Crystal, Space group, System, observed, Functional, Remark, Result
Al3TaNi2, Cmmm, keeping the Ti2TaAl3 lattice, -, PET-OMat-S (machine-learned potential), -, lowest zone-centre optic mode frequency (negative when imaginary) 20.38 cm-1
Sr3Ru gate on a-ZrO2, -, -, -, r²SCAN, a learned potential made the glass, vacuum work function of the electrode cleaved from the insulator 2.611 eV
PbGe13Si2, P3m1, -, -, r²SCAN, -, cell volume per atom 23.4 Å3/atom
Pd4MoV, Pmmm, -, -, r²SCAN, -, log-log slope of magnetic moment versus volume 2.94; modulus of hydrostatic compression 207 GPa
SnScTlCl6, P312, -, -, r2SCAN+rVV10, -, E_above_hull 43 meV/atom; cohesive energy 3.76 eV per atom; theoretical density 3.52 g/cm3; spin-orbit-corrected formation energy per atom -1.742 eV per atom
film of PtCoO2(01-12) on FeSe2(101), -, -, -, r2SCAN+rVV10, this method failed a lab check: work of separation, separation work 1.23 J/m^2
Al2Eu3As4, C2/c, -, -, HSE06, -, calculated minimum direct band gap 0.84 eV
Ti3La5O12, P21/c, -, -, r2SCAN+U, -, cell volume per atom 13.9 Å3/atom
In2Se2S, C2/m, "interstitial H atom, in the growth limit that most favours this defect", -, r2SCAN+rVV10 with HSE06 band edges, "The perfect crystal gains by a distortion that a defect or a carrier set off in another calculation, so it is probably unstable at 0 K, and these numbers are for the undistorted form", formation energy E_f of the defect with charge +1 for a Fermi level at the top of the valence band -0.25 eV; formation energy E_f of the defect with charge -1 for a Fermi level at the top of the valence band 3.13 eV
Mo5VNb6, Immm, -, -, r²SCAN, -, Fermi-level DOS projected onto Nb 4d orbitals (per eV per Nb atom) 0.45; Fermi-level DOS projected onto V 3d orbitals (per eV per V atom) 0.91; Fermi-level DOS projected onto Mo 4d orbitals (per eV per Mo atom) 0.54
Be2BO3I, R-3c, -, -, r²SCAN, -, E_above_hull 0.0 meV/atom; cohesive energy 5.75 eV per atom; theoretical density 3.31 g/cm3; spin-orbit-corrected formation energy per atom -2.381 eV per atom
PtS2(0001)/Bi2Se3(0001) heterostructure, -, -, -, r2SCAN+rVV10 with HSE06 band edges, -, valence-band edge of PtS2 above that of Bi2Se3 -0.0489 eV; conduction-band edge of PtS2 above that of Bi2Se3 0.930 eV
PdSr2Si, R3m, -, -, HSE06, -, calculated bandgap energy 0.00 eV
Ag2CoSc3, Cmmm, -, -, r²SCAN, -, Fermi-level DOS projected onto Sc 3d orbitals (per eV per Sc atom) 0.72; Fermi-level DOS projected onto Co 3d orbitals (per eV per Co atom) 0.27; Fermi-level DOS projected onto Ag 4d orbitals (per eV per Ag atom) 0.073
Ni2O3, R-3, -, -, r²SCAN, -, "maximum atomic magnetic moment μ_max 1.47 Bohr magnetons; net magnetization 0.00 T; lowest energy among non-FM spin configurations, referenced to FM -19.2 meV per magnetic atom"
TiNa6Cl8, R-3m, -, -, HSE06, -, max abs(m) in Ti atomic spheres 1.59 Bohr magnetons
Fe4MgSc, F-43m, -, -, r2SCAN + spin-orbit coupling, -, local orbital moment on Sc for spin quantisation along the a axis -0.003 Bohr magnetons; local orbital moment on Fe for spin quantisation along the a axis 0.039 Bohr magnetons
RbCO3, R-3c, ε_biax = -3.6% in the (11-20) plane, unstrained RbCO3 (P21/c): volume = 15.37 Å³/atom (diffraction), LDA, -, cell volume per atom 17.1 Å3/atom
Al4Cu3PtCa2, P-4m2, -, -, r²SCAN, -, worst-axis resistivity scaling figure of merit ρ_0 × λ 25.0 ×10⁻¹⁶ Ω m²
CaF2, Pnma, "Cl on F's site, site 4c at 0.48 0.25 0.84", -, r2SCAN with HSE06 band edges, further charges may be stable, emission linewidth at room temperature for electron capture by the +1 charge state 0.81 eV
AlTi3C, Pm-3m, -, -, PBEsol+DMFT, -, largest persistent d-electron local moment in the paramagnet 0.133 Bohr magnetons; maximum equal-time d-shell moment 1.602 Bohr magnetons; effective mass enhancement 1.186
Ti4CsGe4Te4, Cmmm, -, -, GGA-PBEsol, -, resistivity of a square wire of width 8 nm at room temperature 28.6 micro-ohm cm
BiY3O6, R-3, -, -, r²SCAN, -, static k value 26.1
Zn5Se4S, R3m, "substitutional Tm impurity at the Zn site, 3a site at x = 0, y = 0, z = 0, growth conditions giving the lowest defect formation energy", -, r2SCAN with HSE06 band edges, -, formation energy (E_F = E_g/2) 0.76 eV